First-principles data

- cubic red copper oxide in Pn-3m, cubic, at 20 GPa: PBEsol lowest Γ-point phonon frequency excluding acoustic modes (imaginary reported as negative) 47.59 1/cm, optical birefringence (extraordinary minus ordinary) 0.000
- orthorhombic TiZr₃S₈ in Amm2, orthorhombic, at 1.5 GPa: PBE V/N 19.8 A^3/atom
- orthorhombic InNdSb₂ in Cmcm, orthorhombic: r²SCAN+rVV10 E_f -0.76 eV/atom
- AlB2-type molybdenum diboride: PBEsol lowest Γ-point phonon frequency excluding acoustic modes (imaginary reported as negative) 296.4 1/cm
- tetragonal YLiO₂: PBE electron effective mass in the lightest direction 0.38 m0, largest principal value of the conduction-band effective mass tensor 0.58 m0, DOS effective mass of electrons mde 0.49 m0, vertical energy gap from the conduction band edge to the next band up 0.63 eV, minimum energy separation to the next conduction band for states near the CBM 0.58 eV, hole effective mass in the lightest direction 0.68 m0
- monoclinic NaSi₂P₅ in C2/m, monoclinic: r²SCAN+rVV10 calculated band gap 1.23 eV
- Li3Ca3AsP2 in P-62m: HSE06 calculated band gap 2.03 eV
- copper, (001) in-plane biaxial strain of -0.8%: r²SCAN ρab (phonon-limited, 300 K) 1.684 μΩ-cm, ρc (phonon-limited, 300 K) 1.677 μΩ-cm, λep 0.124, electronic mean free path at room temperature 40.32 nm [measured: unstrained Cu (Fm-3m): resistivity 1.678 μΩ cm (polycrystal, 293 K, handbook value), electron–phonon coupling constant 0.13 (average over Fermi surface); unstrained Cu (fcc, Fm-3m): resistivity 1.7 μΩ cm (293 K)]
- tolbachite (copper dichloride) in C2/m, monoclinic, nanosheet, 3 layers thick: r²SCAN+D3(BJ) cleavage energy 0.23 J/m^2
- tetragonal PdCs₂ICl₅ in I4mm, tetragonal: r²SCAN+rVV10 ρ 4.15 g/cm³, energy above the convex hull of competing phases 24 meV/atom, cohesive energy (E_coh) 2.98 eV/atom
- wurtzite AlN in P63mc, +2.4% biaxial strain in the (0001) plane: PET-OMAD-S (machine-learned potential) directionally averaged lattice thermal conductivity κL at room temperature 214.4 W/m·K, lattice thermal conductivity κ⊥ (normal to c) at room temperature 216.2 W/m·K, κL along the c axis at room temperature 210.8 W/m·K, orientation-averaged phonon thermal conductivity at room temperature for isotopically pure material 214.6 W/m·K [measured: unstrained AlN (P63mc): thermal conductivity 180 W/(m K) (substrate ceramic), thermal conductivity 170 W/(m K) (packaging material); unstrained AlN (wurtzite, P63mc): thermal conductivity 2.85 W/(cm K) (300 K, highest measured value)]
- tetragonal scandium orthoarsenate in I4₁/a, tetragonal: r²SCAN E_f -2.45 eV/atom
- cubic SnZnLu in F-43m, cubic, lattice fixed to that of LuAuSn: PET-OMAD-S (machine-learned potential) (remark: without LO-TO splitting) top zone-centre optical mode 158 1/cm
- Li2Y2MoO5 in C2/c: r²SCAN+U V/N 13.0 A^3/atom
- trigonal Ti₃N₂H in P-3m1, trigonal: r²SCAN ρ 5.10 g/cm³, cohesive energy (E_coh) 5.80 eV/atom, DOS at EF 0.61 per eV per atom
- PbZnO2 in P4mm, +2.4% uniaxial strain along [110]: rev-vdW-DF2 (remark: doubtful) harmonic mean of the directional hole effective masses 0.856 m0